First-principles data

IrCoNi2Si2 (space group P4mm); PBEsol+DMFT; electronic heat capacity coefficient: 24.684 mJ/(mol K²)
Cu6BiSbSe8 (space group Amm2), +3.6% biaxial strain in the (001) plane; PBEsol+DMFT (remark: doubtful: differences from other cells or methods may come from unequal k-meshes, smearings or other settings); electronic heat capacity coefficient: 21.50 mJ/(mol K²)
HfMoW2Si4 (space group Pmmm, orthorhombic); PBEsol+DMFT; electronic heat capacity coefficient: 11.320 mJ/(mol K²)
IrRhCu$_{2}$ (space group P4mm, no. 99); PBEsol+DMFT; electronic heat capacity coefficient: 9.560 mJ/(mol K²)
Mn$_{5}$Ru (space group Cmmm, no. 65); PBEsol+DMFT; electronic heat capacity coefficient: 53.610 mJ/(mol K²)
V$_{4}$ZnC$_{2}$As (space group P-6m2, no. 187), -1.5% uniaxial strain along [11-20]; PBEsol+DMFT; electronic heat capacity coefficient: 11.760 mJ/(mol K²)
HfV$_{3}$CN$_{3}$ (space group Amm2, no. 38), on the lattice of HfNb3CN3; PBEsol+DMFT; electronic heat capacity coefficient: 12.128 mJ/(mol K²)
Li3PtPd8 (space group R-3m); PBEsol+DMFT; electronic heat capacity coefficient: 15.40 mJ/(mol K²)
Al$_{3}$TiRh$_{4}$ (space group P4/mmm, no. 123); PBEsol+DMFT; electronic heat capacity coefficient: 12.816 mJ/(mol K²)
TaIrCoZn (space group F-43m, no. 216); PBEsol+DMFT; electronic heat capacity coefficient: 18.220 mJ/(mol K²)
VMnFeMg (space group F-43m, no. 216); PBEsol+DMFT; electronic heat capacity coefficient: 48.64 mJ/(mol K²)
TiNbCoSi$_{2}$ (space group I-4m2, no. 119), at 5 GPa; PBEsol+DMFT; electronic heat capacity coefficient: 34.265 mJ/(mol K²)
LaY2Co2B2O3 (space group I4/mmm), +0.5% biaxial strain in the (001) plane; PBEsol+DMFT; electronic heat capacity coefficient: 8.07 mJ/(mol K²)
Ni$_{8}$Mg (space group I4/mmm, no. 139), on the lattice of Ni8Al; PBEsol+DMFT; electronic heat capacity coefficient: 103.05 mJ/(mol K²)
NiZn$_{2}$Ga (space group P6$_{3}$/mmc, no. 194); PBEsol+DMFT; electronic heat capacity coefficient: 2.604 mJ/(mol K²)
Pd$_{2}$NiGe$_{4}$ (space group C2/m, no. 12); PBEsol+DMFT; electronic heat capacity coefficient: 6.811 mJ/(mol K²)
Hf$_{4}$VCrN$_{4}$ (space group Cm, no. 8); PBEsol+DMFT; electronic heat capacity coefficient: 13.57 mJ/(mol K²)
Co4CN (space group Fdd2); PBEsol+DMFT; electronic heat capacity coefficient: 17.832 mJ/(mol K²)
TiGeSe (space group P4/nmm, no. 129); PBEsol+DMFT; electronic heat capacity coefficient: 1.443 mJ/(mol K²)
CoCu$_{2}$Al$_{4}$(11-20) (space group R-3m, no. 166), 4.1 Å film; PBEsol+DMFT; electronic heat capacity coefficient: 43.806 mJ/(mol K²)
B31 nickel monosilicide (NiSi), +1% biaxial strain in the (100) plane; PBEsol+DMFT; electronic heat capacity coefficient: 1.232 mJ/(mol K²) [experimental value: unstrained NiSi (Pnma): Sommerfeld coefficient 1.73 mJ/(mol K²)]
TaNbN$_{2}$ (space group P-3m1, no. 164), -0.75% biaxial strain in the (11-20) plane; PBEsol+DMFT; electronic heat capacity coefficient: 2.708 mJ/(mol K²)
IrCoCuAl, (110) thin film, about 8 Å thick; PBEsol+DMFT; electronic heat capacity coefficient: 31.332 mJ/(mol K²)
Ni5Tl (space group Cmmm); PBEsol+DMFT; electronic heat capacity coefficient: 56.424 mJ/(mol K²)